First-principles data

hcp magnesium; DFT-r2SCAN; N(E) within ~0.2 eV of EF: 0.386 states/eV per atom; Fermi velocity averaged over the Fermi surface: 9.514 10⁵ m/s
Sr3Cd6Sb4P2 in C2/m, No. 12; r²SCAN+rVV10; calculated smallest direct band-gap energy Eg,dir: 0.68 eV
KNi2F8 in P-1; r²SCAN+rVV10; mean sound velocity (Debye average): 2.35 km s⁻¹; maximum sound velocity over all directions: 5.78 km s⁻¹; minimum acoustic velocity v_min over all propagation directions: 1.16 km s⁻¹; polycrystalline specific acoustic impedance ρv_L: 14.5 MRayl; κ_min (Cahill, 300 K): 0.80 W/(m·K)
ZnTe doped with phosphorus (10^17 cm⁻³) and sulfur (10^17.5 cm⁻³) at a growth temperature of 700 °C and an anion share of 0.2; VASP (PBEsol with hybrid band edges) (remark: in holes, at the solubility limit); log₁₀ of the upper limit on doping in cm⁻³: 18.58
Li3MnCuAs2 in P63mc, No. 186; r²SCAN, averaged at 300 K; average hole effective mass: 0.32 m_0
Cu3Co4MnO12 in Im-3, No. 204; DFT-r2SCAN; maximum local magnetic moment: 4.40 Bohr magnetons; saturation magnetisation μ_0M_s: 0.27 T; magnitude of the spin polarisation of the Fermi-level density of states: 97 %; energy of the lowest non-ferromagnetic order relative to the ferromagnetic state: 27.9 meV per magnetic atom
GdC4 in P21/c, No. 14; DFT-r2SCAN; E_f: -0.16 eV atom⁻¹
CsCuTe in Cmcm; DFT-PBE; E_f: -0.54 eV atom⁻¹
RuCuTi2 in P4/mmm, No. 123; PET-OMAD-S (machine-learned potential); lowest ω_opt(Γ) (< 0 if imaginary): 136.7 cm⁻¹
TiO2 in P3221, +1.6% biaxial strain in the (0001) plane; Buckingham (force field); lowest ω_opt(Γ) (< 0 if imaginary): 59.86 cm⁻¹
V12P7 in P-6; DFT-r2SCAN; average volume per atom: 12.6 Å³ per atom
SnGeSe2 in P21/m, No. 11, 2D sheet, 1L nanosheet; rev-vdW-DF2; E_f: -0.21 eV atom⁻¹
LiISe3 in P63, No. 173; DFT-PBEsol; lowest ω_opt(Γ) (< 0 if imaginary): 19.98 cm⁻¹
Cs2AgAsBr6 in Fm-3m; DFT (LDA); average volume per atom: 30.1 Å³ per atom
In13N3 in P3m1, No. 156; r²SCAN+rVV10; ρ: 7.15 g/cc; E_coh: 3.06 eV atom⁻¹; DOS at the Fermi level: 0.251 per eV per atom
cesium peroxide in Immm, No. 71; HSE06@PBE; calculated bandgap: 3.37 eV
AlSb in F-43m, +5.4% shear strain between [001] and [110]; HSEsol; calculated bandgap: 1.38 eV; vs measured: unstrained AlSb (zincblende, F-43m): band gap 1.62 eV
LiGeSbTe in Pmn21; DFT-HSE06; calculated bandgap: 0.75 eV
sphalerite-type cadmium telluride, (111) biaxial strain, ε = +1.5%; DFT (LDA); strain energy: 3.354 meV per atom; average in-plane stress (σxx + σyy)/2 (tensile > 0): 1.157 GPa
PtLiSi in F-43m, No. 216, (001) biaxial strain, ε = +2%; DFT-PBEsol; lowest ω_opt(Γ) (< 0 if imaginary): 253.8 cm⁻¹
Ti3Cr3SbAs2 in P-62m, double counting: fixed, kelvin: 600; PBEsol+DMFT at 600 K with a fixed double counting, paramagnetic; DMFT-calculated electronic gap of the paramagnet: 0.0 eV; DMFT quasiparticle mass enhancement m*/mb: 3.6; linear specific-heat coefficient γ (DMFT, per f.u.): 72.9 mJ/(mol K²); DMFT persistent local moment: 2.0 Bohr magnetons; DMFT instantaneous local magnetic moment: 2.78 Bohr magnetons
Ir3Pd in Pm-3m, No. 221; DFT-PBEsol; average volume per atom: 14.2 Å³ per atom
YCdSn in P63/mmc, No. 194; DFT-r2SCAN; ρ: 6.90 g/cc; E_coh: 3.39 eV atom⁻¹; DOS at the Fermi level: 0.17 per eV per atom
lithium zinc thiophosphate in I-4, No. 82, pressurized to 1 GPa; HSE06@PBE; calculated bandgap: 3.76 eV; vs measured: LiZnPS4 (I-4) at ambient pressure: band gap 3.38 eV (powder, optical gap)
sodium hexafluoroantimonate in R-3, No. 148; r²SCAN, of the electrons alone, at long wavelengths; index of refraction: 1.364; optical birefringence: 0.003
Al3NP2 in P3m1, No. 156, (11-20) biaxial strain, ε = +1.6%; DFT-r2SCAN; cell length a: 3.643 Å; c: 9.102 Å; ρ: 2.526 g/cc; nearest-neighbor distance averaged over all atoms: 2.134 Å; shortest center-to-vertex distance in the N coordination polyhedron: 1.906 Å; distance from nitrogen to the furthest atom in its first coordination sphere: 2.246 Å
HSi2O3Cl in R3m; optB86b-vdW; average volume per atom: 17.1 Å³ per atom
Ba2H3PO4(HPO3)2 in P1; DFT-r2SCAN; ρ: 3.31 g/cc; decomposition energy (negative if stable): 27 meV per atom; E_coh: 4.84 eV atom⁻¹
ScF3 in Fd-3m; DFT-HSE06; calculated smallest direct band-gap energy Eg,dir: 9.48 eV
BaPbSn4 in P6/mmm, No. 191; DFT-r2SCAN; solar absorptance of a flat surface: 30 %; quasi-static Q_LSPR (−ε1/ε2) at 800 nm: 0.66; reflectivity R(λ = 800 nm): 68 %; visible light transmittance of a film 10 nm thick: 19 %; reflectance difference between polarizations at 800 nm: 38 points
AgBr in F-43m; DFT-PBEsol; Poisson's ratio from the Hill-averaged bulk and shear moduli: 0.448; vs measured: AgBr (NaCl type, Fm-3m): Poisson's ratio 0.397 (polycrystal, Voigt average from single-crystal elastic constants)
TiTa2NbGe4 in I-4m2, No. 119; PET-OMAD-S (machine-learned potential); lowest ω_opt(Γ) (< 0 if imaginary): -103.5 cm⁻¹